- ZrBaS3 [Cc, monoclinic]: r²SCAN+rVV10 calculated Eg^dir 0.54 eV [measured: ZrBaS3 (perovskite, Pnma): band gap 1.73 eV (direct, UV-Vis and photoluminescence)]
- TiInCoS3 [P21/m, monoclinic]: r²SCAN+rVV10 rms vibrational amplitude of Co in the a direction at 298 K 0.126 Å, √⟨u_b²⟩ of Co at 298 K 0.093 Å, rms displacement of Co along c at 298 K 0.125 Å, rms vibrational amplitude of In in the a direction at 298 K 0.194 Å, √⟨u_b²⟩ of In at 298 K 0.162 Å, rms displacement of In along c at 298 K 0.168 Å
- ScAuAl2 [Cmcm]: r²SCAN density of states at the Fermi level 0.32 per eV per atom
- Pd5Pt2Ag2 [P-1]: r²SCAN platinum site moment 0.30 μB
- CrB-type YSi [Cmcm, orthorhombic]: PBEsol volumetric mass density 4.612 g/cm³, mean distance to the closest neighbouring atom 2.703 Å, lattice parameter along the a axis 4.235 Å, lattice constant b 10.46 Å, unit cell dimension c 3.804 Å, average distance from the Si site to its 2 nearest neighbors 2.482 Å [measured: density 4.54 g/cm³ (BCr type), a = 4.26, b = 10.53, c = 3.83 Å (orthorhombic Cmcm, 300 K, powder XRD, on the paper's own axes)]
- Zn5MgY6 [Immm, orthorhombic]: r²SCAN volume 23.3 Å^3/atom
- Ta2FeMg2O8 [C2/c, monoclinic]: r²SCAN+U and HSE06 ν of the strongest IR band 474 cm-1, integrated IR intensity (strongest peak) 1445 km/mol, infrared intensity sum 11569 km/mol, maximum polar-mode LO frequency ωLO 862 cm-1
- Ta2O5 [C2/m, monoclinic], -2% biaxial strain in the (100) plane: r²SCAN longest Ta–X distance (X = first-shell neighbor) 2.102 Å, εzz (z normal to the (100) plane) 1.076 %
- Sr3Ba2As4 [P21/c, monoclinic], C on the As site (C_As), site 4e at 0.0 0.11 0.61, in the growth that favours it most: r²SCAN+rVV10 with HSE06 band edges midgap formation energy 3.40 eV
- Sb2Se3, sheet: r²SCAN lattice parameter along the a axis 3.995 Å, lattice constant b 10.88 Å, mean distance to the closest neighbouring atom 2.655 Å, thickness t measured between outermost atomic centres 5.589 Å
- LaSrO2At [P21/m, monoclinic]: HSE06 calculated Eg^dir 4.07 eV, calculated band gap with SOC 3.32 eV, calculated direct gap Eg,dir with spin-orbit coupling included 3.32 eV
- Ga2Pd5Ni [Pbam, orthorhombic]: r²SCAN dNN(Ni–Pd) 2.53 Å, dNN(Pd–Ga) 2.57 Å
- Ni3Fe [C2/m, monoclinic]: r²SCAN volume dependence of the magnetic moment, ∂ln m/∂ln V 0.57, incompressibility K 204 GPa
- Zn11AuY [C2/m, monoclinic]: r²SCAN stiffness matrix element C11 148 GPa, stiffness matrix element C12 70.2 GPa, stiffness matrix element C13 69.4 GPa, stiffness matrix element C22 159 GPa, stiffness matrix element C23 73.0 GPa, stiffness matrix element C33 164 GPa
- YbNaSe2 [R-3m, rhombohedral]: HSE06 calculated Eg^dir 1.68 eV
- Cs2CdMnBr6 [R-3m]: r²SCAN+U+rVV10 convex hull distance ΔE_hull 11 meV/atom, volumetric mass density 4.65 g/cm³